DFT results

With a learned potential, harmonic, on a structure that the potential relaxed and DFT didn't, we obtain for SnCaLi2S4 (Pmn21) a MLIP-predicted lowest ω_opt(Γ) (< 0 if imaginary) of 54 cm^-1, a highest zone-centre mode wavenumber from an ML force field neglecting LO/TO splitting of 418 cm^-1, a minimum phonon frequency over cell-doubling q-points with a machine-learned interatomic potential (negative values denote imaginary frequencies) of -20 cm^-1, a largest imaginary phonon frequency from a machine-learning potential (given as negative, 0 if none) of -23 cm^-1 and a phonon ω_max (MLIP) of 453 cm^-1.
Calculations on Hg3Cs2Se4 (Ibam) with r²SCAN+rVV10 yield a theoretical smallest direct gap of 1.76 eV. In experiments on it, the optical gap is 2.1 eV (at an unstated temperature).